Calculated properties

* Co6Mn5Si [Immm]: r2SCAN meta-GGA V/N 11.3 Å³/atom
* Au2CaP [Cm]: rev-vdW-DF2 V/N 21.7 Å³/atom
* CuTaW6 [P4/mmm]: HSE12s V/N 15.7 Å³/atom
* Tl3TaS4 [I-43m]: DFT-LDA V/N 25.8 Å³/atom [experiment: volume = 28.20 Å³/atom (diffraction)]